Computed values

| crystal | symmetry | system | theory | remark | result | experiment |
|---|---|---|---|---|---|---|
| Cs2BaMgH6 | Fm-3m | - | r2SCAN+U ΔSCF, scaled to measurement | - | estimated energy of the first Ce³⁺ 4f–5d absorption band 2.37 eV | - |
| Nb0.5Mo0.5 | #229 | randomly mixed alloy | r²SCAN | - | energy of mixing -87.1 meV/atom; regular-solution interaction parameter -0.348 eV per shared site; ρ_calc 9.39 g/cm3; V/V_Vegard − 1 -0.6 % | - |
| AlAu4Ag2Sr2 | #139 | - | r²SCAN | - | electric field gradient V_zz at Al 0.72 ×10²¹ V/m²; η of the EFG at Al 0.00; Al NQCC (absolute value) 2.54 MHz; highest ν_NQR(Al) 0.761 MHz | - |
| platinum(II) sulfide | #84 | - | r²SCAN | - | volume per atom 17.2 Å^3/atom | PtS (P42/mmc): volume = 18.36 Å³/atom (diffraction) |
| yttrium formate | #160 | - | r²SCAN | - | highest electromechanical coupling k² in the thickness-shear mode 3.2 %; maximum effective transverse piezoelectric stress constant of a clamped thin film 0.37 C m⁻²; largest piezoelectric energy harvesting (PEH) figure of merit 1.9 GPa | - |
| ordered In0.5Al0.5P | #122 | - | HSE06 | without LO-TO splitting | highest optical phonon frequency at Γ 443 cm^-1 | - |
| RhSiSe | #14 | - | DD-r2SCANH with spin-orbit coupling | - | lowest direct band-to-band transition energy minus band gap in DD-r2SCANH 0.12 eV | - |
| SnRhTb | #189 | - | r²SCAN | - | bulk resistivity times mean free path along the axis where the product is largest 26.4 ×10⁻¹⁶ Ω m² | - |